Simulation summary

When titanium(II) selenide in Pnma, orthorhombic is calculated with r2SCAN meta-GGA, the rms displacement at 298 K (Ti, a) is 0.067 Å, the rms displacement at 298 K (Ti, b) is 0.081 Å, the rms displacement at 298 K (Ti, c) is 0.074 Å, the rms displacement at 298 K (Se, a) is 0.072 Å, the rms displacement at 298 K (Se, b) is 0.067 Å and the rms displacement at 298 K (Se, c) is 0.072 Å.

We ran r2SCAN meta-GGA on amorphous Ta62Cu38 (remark: a learned potential made the glass; some cells are partly ordered; this method failed its lab check) and found that its total thermal conductivity at 300 K is 5.29 W/(m K), its electronic thermal conductivity at 300 K is 4.75 W/(m K) and its vibrational thermal conductivity at 300 K is 0.53 W/(m K).

We ran PET-OMat-S (machine-learned potential) on MnNi₄Ge₃ in Im3̄m, cubic (remark: not the ground state) and found that its shear modulus (Hill average) is 31.81 GPa, its Young's modulus (Hill average) is 88.78 GPa, its elastic constant C11 is 160.1 GPa, its elastic constant C12 is 132.4 GPa, its elastic constant C44 is 54.84 GPa and its Poisson's ratio (Hill average) is 0.396.

When BaZnInBi2 in C2/m is calculated with r2SCAN+rVV10, the mean Bader basin volume (Ba) is 31.4 Å³, the mean Bader basin volume (Zn) is 19.0 Å³, the mean Bader basin volume (In) is 30.8 Å³ and the mean Bader basin volume (Bi) is 42.0 Å³.

When NbTa₂Ti₂B₆ in Cmmm, orthorhombic is calculated with r2SCAN meta-GGA, the resistivity times mean free path along worst axis is 29.3 ×10⁻¹⁶ Ω m².

We ran r2SCAN meta-GGA on RhPd2Bi in P4/mmm and found that its electrons per atom (filled shells, Rh 4d) is 8.5, its band centre from the Fermi level (filled shells, Rh 4d) is -2.06 eV, its electrons per atom (filled shells, Pd 4d) is 9.3, its band centre from the Fermi level (filled shells, Pd 4d) is -2.91 eV, its electrons per atom (filled shells, Bi 6s) is 1.7 and its band centre from the Fermi level (filled shells, Bi 6s) is -11.58 eV.

We ran r2SCAN meta-GGA on RbK₂GdAs₂O₈ in P3̄m1, trigonal and found that its nearest neighbours (As–O) is 1.65 Å, its nearest neighbours (Gd–O) is 2.27 Å, its nearest neighbours (K–O) is 2.54 Å and its nearest neighbours (Rb–O) is 3.10 Å.

When the amorphous Hf₀.₆La₀.₄O₁.₁N₀.₄₇/GaN interface is calculated with r2SCAN with hybrid band edges (remark: a learned potential made the glass), the hole barrier is -0.404 eV.

We ran r2SCAN+U on Ba4Fe3O10 in I4/mmm (remark: metallic, and in good metals electrons carry most of the heat) and found that its bulk over shear modulus is 1.86, its longitudinal sound speed is 5.73 km/s, its transverse sound speed is 3.21 km/s, its mean sound speed is 3.57 km/s, its Debye temperature is 446 K and its minimum lattice thermal conductivity is 1.2 W/(m K).

When a (010)-oriented FeVO₄·H₂O surface in P1̄, triclinic (terminated by H (out of OH), with O, H, O (out of OH) and Fe beneath) is calculated with r2SCAN+U, the moment within spheres of topmost atoms (Fe) is 3.86 μB.

When the H interstitial (Hᵢ) in spinel MgY₂Se₄ is calculated with HSE06 hybrid DFT, the transition level above valence band (+1/-1) is 1.47 eV and the transition level below conduction band (+1/-1) is 0.70 eV.

We ran MACE-MPA-0 (machine-learned potential) on PtLa₂CaSr in P4/mmm, tetragonal and found that its formation energy is -0.45 eV per atom.

When PbFe₂O₇B₂ in R32, rhombohedral is calculated with r2SCAN+U, the energy above hull is 77 meV/atom, the density is 4.07 g/cm³ and the formation energy with spin-orbit coupling is -1.976 eV/atom.

When La2BiNiO6 in P21/c is calculated with r2SCAN+U, the mean phonon frequency (La) is 123 cm-1, the mean phonon frequency (Bi) is 132 cm-1, the mean phonon frequency (Ni) is 209 cm-1 and the mean phonon frequency (O) is 323 cm-1.

When Sn₃Li₄O₈ in P4₁32, cubic is calculated with r2SCAN meta-GGA, the density is 5.24 g/cm³, the energy above competing phases is 48 meV/atom and the cohesive energy is 4.56 eV/atom.

When amorphous (SiO₂)₀.₆₄₆(MgO)₀.₂₉₆(Al₂O₃)₀.₀₅₈ is calculated with r2SCAN+rVV10 (remark: a learned potential made the glass), the mean Born charge (Al) is 2.70 e, the mean Born charge (Mg) is 2.04 e, the mean Born charge (O) is -1.67 e and the mean Born charge (Si) is 3.13 e.

We ran optB86b-vdW on Rn in P6₃/mmc, hexagonal (at 3 gigapascals) and found that its lowest optical phonon at the zone centre (negative if imaginary) is 30.69 cm⁻¹.

We ran r2SCAN+rVV10 on GaNbTe3 in C2/m and found that its formation energy is -0.39 eV per atom.

We ran r2SCAN+rVV10 on Cu₂TlRbI₄ in I222, orthorhombic and found that its energy above hull is 86 meV/atom, its cohesive energy is 2.78 eV/atom, its density is 5.25 g/cm³ and its formation energy with spin-orbit coupling is -0.593 eV/atom.

We ran r2SCAN meta-GGA on a (101̄0)-oriented RhTi₃C₂ surface in P6₃/mmc, hexagonal and found that its surface energy is 2.14 J/m².

When thorium ditelluride in P3̄m1, trigonal is calculated with r2SCAN+rVV10, the volume is 40.0 Å³ per atom.

When an O interstitial (Oᵢ) in magnesite (magnesium carbonate) is calculated with r2SCAN with HSE06 band edges (remark: further charges may be stable), the emission width at 300 K (hole capture at charge -2) is 0.76 eV.

When sodium nickel carbonophosphate in P2₁/m, monoclinic is calculated with r2SCAN+U, the volume is 11.4 Å³ per atom. Experiment gives Na3Ni(CO3)(PO4) (P21/m) a volume of 11.46 Å³/atom (300 K, diffraction).

We ran r2SCAN+rVV10 on Tb₅S₇ in C2/m, monoclinic and found that its shear modulus is 43 GPa and its Young's modulus is 110 GPa.

When PbCd3SeTe3 in Pmm2 is calculated with r2SCAN meta-GGA, the formation energy is -0.52 eV per atom.

When PaLiK₂S₄ in P2/m, monoclinic is calculated with r2SCAN+rVV10, the calculated least direct gap with spin-orbit coupling is 1.72 eV.

When TaTi₃Se₈ in P3̄m1, trigonal is calculated with r2SCAN+rVV10, the density is 5.990 g/cm³, the mean distance to the nearest neighbour is 2.562 Å, the lattice constant a is 3.528 Å, the lattice constant c is 24.60 Å and the mean distance from the Ti site to its 6 nearest neighbours is 2.549 Å.

We ran r2SCAN+rVV10 on TiSc₃Cs₃S₈ in R3̄m, rhombohedral and found that its electrons per atom (filled shells, Cs 5p) is 6.0, its band centre from the valence band top (filled shells, Cs 5p) is -8.44 eV, its electrons per atom (filled shells, Sc 3d) is 1.6, its electrons per atom (filled shells, Ti 3d) is 2.5, its electrons per atom (filled shells, S 3p) is 4.9 and its band centre from the valence band top (filled shells, S 3p) is -2.03 eV.

We ran HSE06 hybrid DFT on MoAlHg₂Mg₈Te₁₂ in P1, triclinic and found that its calculated least direct gap is 0.94 eV.

We ran the study of doping limits (r2SCAN+rVV10, against HSE06's band edges) on Na₃OI in P6₃/mmc, hexagonal and found that its n-type doping limit below the conduction-band bottom is -0.47 eV and its p-type doping limit above the valence-band top is 0.21 eV.

We ran DFT (PBEsol) on NiAg₂SiTe₄ in I4̄2m, tetragonal and found that its formation energy is -0.01 eV per atom.

When In₃Au₂Sr in C2/m, monoclinic is calculated with r2SCAN meta-GGA, the nearest neighbours (Au–Au) is 2.77 Å, the nearest neighbours (Au–In) is 2.79 Å and the nearest neighbours (Sr–Au) is 3.30 Å.